LaSnI in P4/nmm by r²SCAN+rVV10 => cell volume per atom 32.2 Å3/atom
YRh2Si in R-3m by DFT (PBE) => cell volume per atom 16.8 Å3/atom
Hg2S2O7 in C2/c by r²SCAN+rVV10 => cell volume per atom 14.9 Å3/atom
Sr2YSbO6 in P21/c by DFT (PBE) => cell volume per atom 14.4 Å3/atom
Ti3Pb in P63/mmc by DFT (r2SCAN) => cell volume per atom 19.0 Å3/atom
ThMnOsGe2 in I-4m2 by DFT (r2SCAN) => cell volume per atom 18.3 Å3/atom
MgAu2 in Fd-3m by MACE-MPA-0 (machine-learned potential) => cell volume per atom 20.0 Å3/atom
SrAg in Cmcm by DFT (r2SCAN) => cell volume per atom 31.6 Å3/atom [lab value: SrAg (Pnma): volume 31.59 Å³/atom (diffraction)]